Computed values

| Compound | Space group | Method | Result | experiment |
|---|---|---|---|---|
| Nb2O5 | P4_12_12 | HSE06 | calculated minimum direct energy gap 4.43 eV | Nb2O5 (orthorhombic T-phase, Pbam): band gap 3.42 eV (powder, UV-vis spectroscopy) |
| InCsBr4 | Pnma | HSE06 | calculated minimum direct energy gap 4.19 eV | - |
| ZnCaK4Se4 | I222 | HSE06 | calculated minimum direct energy gap 3.26 eV | - |
| YLi2RbSb2 | P-3m1 | HSE06 | calculated minimum direct energy gap 1.62 eV | - |
| ScAlCO | R-3m | r²SCAN | calculated minimum direct energy gap 1.46 eV | - |
| Cr2MnSe3S | Cm | HSE06 | calculated minimum direct energy gap 1.59 eV | - |
| TaKSe3 | P2_1/c | HSE06 | calculated minimum direct energy gap 0.58 eV | - |
| Li3SbS4 | I-42m | HSE06 | calculated minimum direct energy gap 3.44 eV; mass density 2.58 g/cm³; decomposition energy ΔEd (compound minus competing phases) 5 meV per atom | - |
| WSeICl2 | Immm | HSE06 | calculated minimum direct energy gap 1.91 eV | - |
| Au2Rb3Cl | Cmcm | HSE06 | calculated minimum direct energy gap 1.67 eV | - |
| SrCuInS3 | Cmcm | HSE06 | calculated minimum direct energy gap 1.64 eV | - |
| RhBr3 | C2/m | HSE06 | calculated minimum direct energy gap 2.64 eV | - |
| ZrNCl | R-3m | HSE06 | calculated minimum direct energy gap 3.19 eV | smallest direct gap 3.4 eV (at an unstated temperature, by optical absorption) |
| Mg3MnS4 | Cmmm | r²SCAN | calculated minimum direct energy gap 2.52 eV | - |
| NbHf2InO8 | P2 | r2SCANh | calculated minimum direct energy gap 4.59 eV; mass density 7.92 g/cm³; decomposition energy ΔEd (compound minus competing phases) 40 meV per atom | - |
| YGaO3 | P63/mmc | r²SCAN | calculated minimum direct energy gap 3.60 eV | - |
| Ta3Ba2RbO10 | I4mm | HSE06 | calculated minimum direct energy gap 3.84 eV | - |
| LaLuAl2O6 | Imm2 | r²SCAN | calculated minimum direct energy gap 4.98 eV | - |
| VMoO5 | P4/nmm | HSE06 | calculated minimum direct energy gap 3.31 eV; mass density 3.67 g/cm³ | VMoO5 (P4/n): optical gap 0.9 eV (direct allowed plot, lower of two edges, photoacoustic spectroscopy) |
| V3CrSe3S | P1 | HSE06 | calculated minimum direct energy gap 1.95 eV | - |
| CuCl | Fm-3m | B3LYP | calculated minimum direct energy gap 3.93 eV; mass density 4.51 g/cm³ | CuCl (F-43m): band gap 3.4 eV (direct), density 4.1 g/cm³ |
| Ag6Cs12F19 | P-1 | r²SCAN | calculated minimum direct energy gap 0.46 eV | - |
| pyrite-type CdO2 | - | HSE06 | calculated minimum direct energy gap 3.21 eV | - |
| Zn3Fr2S4 | Ibam | HSE06 | calculated minimum direct energy gap 3.53 eV; mass density 5.27 g/cm³; decomposition energy ΔEd (compound minus competing phases) -30 meV per atom | - |